{"formula": "(NH4)2Zn(H2P2O7)2·2H2O", "sg": "P-1", "xc": "HSE06 hybrid DFT", "theoretical smallest direct gap [eV]": 7.21, "theoretical E_g (with SOC) [eV]": 7.17}
{"formula": "lanthanum aluminate (LaAlO3)", "sg": "Cmcm", "xc": "HSE06 hybrid DFT", "theoretical smallest direct gap [eV]": 6.08, "theoretical E_g (with SOC) [eV]": 6.08, "measured": "LaAlO3 (R-3c): band gap 5.6 eV (single crystal, optical measurement); LaAlO3 (perovskite, R-3c): band gap 5.6 eV"}
{"formula": "MnPbF4", "sg": "C2/c", "xc": "HSE06 hybrid DFT", "theoretical smallest direct gap [eV]": 4.44, "theoretical E_g (with SOC) [eV]": 4.04}
{"formula": "CaCdBr4", "sg": "C2/m", "xc": "HSE06 hybrid DFT", "theoretical smallest direct gap [eV]": 4.24, "theoretical E_g (with SOC) [eV]": 4.12, "theoretical minimum vertical band gap in the presence of SOC [eV]": 4.12}
{"formula": "FeCuI2Br2", "sg": "P1", "xc": "HSE06 hybrid DFT", "theoretical smallest direct gap [eV]": 1.94, "theoretical E_g (with SOC) [eV]": 1.78}
{"formula": "BiAg2Na4As", "sg": "Amm2", "xc": "HSE06 hybrid DFT", "theoretical smallest direct gap [eV]": 1.09, "theoretical E_g (with SOC) [eV]": 0.83, "theoretical minimum vertical band gap in the presence of SOC [eV]": 0.90}
{"formula": "perovskite KVF3", "sg": "Pm-3m", "xc": "HSE06 hybrid DFT", "theoretical smallest direct gap [eV]": 3.86}
{"formula": "C14H18Ag2I4N2", "sg": "P-1", "xc": "HSE06 hybrid DFT", "theoretical smallest direct gap [eV]": 2.71, "theoretical E_g (with SOC) [eV]": 2.30, "theoretical minimum vertical band gap in the presence of SOC [eV]": 2.51}
{"formula": "CrTl5Br8", "sg": "Cmmm", "xc": "HSE06 hybrid DFT", "theoretical smallest direct gap [eV]": 2.15, "theoretical E_g (with SOC) [eV]": 2.11}
{"formula": "PaScS3", "sg": "Cmcm", "xc": "HSE06 hybrid DFT", "theoretical smallest direct gap [eV]": 0.84}
{"formula": "AcZn2PN4", "sg": "I-42m", "xc": "HSE06 hybrid DFT", "theoretical smallest direct gap [eV]": 3.10, "theoretical E_g (with SOC) [eV]": 2.69, "theoretical minimum vertical band gap in the presence of SOC [eV]": 2.80}
{"formula": "Li4YbB2O6", "sg": "Pnnm", "xc": "HSE06 hybrid DFT", "theoretical smallest direct gap [eV]": 1.91, "theoretical E_g (with SOC) [eV]": 1.31, "theoretical minimum vertical band gap in the presence of SOC [eV]": 1.31}